First-principles data

cubic Laves phase LuFe2 by r2SCAN meta-GGA → volume magnetization μ0M 0.92 T, degree of spin polarisation at the Fermi energy -74 %; vs experimental value: saturation moment per atom = 1 μB (upper end of the range 2.85-3.00 quoted from two earlier measurements)
CaNpTiO6 (P-31c, #163) by r2SCAN+U → volume magnetization μ0M 0.095 T
K6TiF12 (R-3, #148) by r2SCAN meta-GGA → volume magnetization μ0M 0.066 T, degree of spin polarisation at the Fermi energy -100 %
Pa4VO10 (R-3m, #166) by r2SCAN meta-GGA → volume magnetization μ0M 0.043 T, degree of spin polarisation at the Fermi energy -27 %
Cu3GeF8 (C222, #21) by r2SCAN+U → volume magnetization μ0M 0.071 T, degree of spin polarisation at the Fermi energy -100 %
Ag2FeF6 (P42/mnm) by r2SCAN+U → volume magnetization μ0M 0.37 T, degree of spin polarisation at the Fermi energy 100 %
Sc4Ti9C11 (C2/m) by r2SCAN meta-GGA → volume magnetization μ0M 0.04 T, magnitude of the spin polarisation of the Fermi-level density of states 32 %
Rb3Ba2CeO6 (C2/m, #12) by r2SCAN meta-GGA → volume magnetization μ0M 0.047 T, degree of spin polarisation at the Fermi energy -100 %
K2NaHgF6 (P21/c, #14) by r2SCAN meta-GGA → volume magnetization μ0M 0.072 T
KPbPuCl6 (P42nm, #102) by r2SCAN+rVV10 → volume magnetization μ0M 0.20 T
Y4RhAl3 (Pmm2, #25) by r2SCAN meta-GGA → volume magnetization μ0M 0.033 T, degree of spin polarisation at the Fermi energy 7 %
Co2GeS4 (Fd-3m) by r2SCAN meta-GGA → volume magnetization μ0M 0.19 T, degree of spin polarisation at the Fermi energy 88 %
Cs2LaCeS4 (P-3m1) by r2SCAN+rVV10 → volume magnetization μ0M 0.046 T
RbBaPuCl6 (P-31c, #163) by r2SCAN+rVV10 → volume magnetization μ0M 0.18 T
K2NpPuTe4 (P2/m, #10) by r2SCAN+rVV10 → volume magnetization μ0M 0.35 T
CoPd5 (P-62m, #189) by r2SCAN meta-GGA → volume magnetization μ0M 0.53 T, degree of spin polarisation at the Fermi energy -73 %
CaCuMg14O16 (P4/mmm, #123) by r2SCAN meta-GGA → volume magnetization μ0M 0.038 T
Mn6Ni16As7 (Fm-3m, #225) by r2SCAN meta-GGA → volume magnetization μ0M 0.84 T, degree of spin polarisation at the Fermi energy -39 %
Sc3Sn (P63/mmc, #194) by r2SCAN meta-GGA → volume magnetization μ0M 0.30 T, degree of spin polarisation at the Fermi energy -21 %
CoPd3 (I4/mmm, #139) by r2SCAN meta-GGA → volume magnetization μ0M 0.60 T; vs experimental value: CoPd3 (phase not stated): saturation moment per atom = 0.84 μB
KNp(AsO4)2 (C2/m, #12) by r2SCAN meta-GGA → volume magnetization μ0M 0.11 T
Li2V(CO3)(PO4) (P21, #4) by r2SCAN+U → volume magnetization μ0M 0.18 T
Fe4Ni15Ir (P4/mmm, #123) by r2SCAN meta-GGA → volume magnetization μ0M 1.30 T, degree of spin polarisation at the Fermi energy -59 %
YCoAsH (P4/nmm, #129) by r2SCAN meta-GGA → volume magnetization μ0M 0.17 T, degree of spin polarisation at the Fermi energy 18 %